{"formula": "Pt2Mo-type VNi2", "case": "(001) plane strained biaxially by +1.2%", "xc": "MEAM (force field)", "remark": "doubtful: it relaxed to a cell whose proportions differ from the given one's by over 8%", "volume [Å³/atom]": 12, "observed": "unstrained VNi2 (Immm): volume 11.57 Å³/atom (diffraction)"}
{"formula": "YTi2Ga4", "sg": "I4/mmm", "xc": "r2SCAN meta-GGA", "elastic stiffness constant C11 [GPa]": 199, "elastic stiffness constant C12 [GPa]": 80.1, "elastic stiffness constant C13 [GPa]": 49.9, "elastic stiffness constant C33 [GPa]": 171, "elastic stiffness constant C44 [GPa]": 47.4, "elastic stiffness constant C66 [GPa]": 97.8}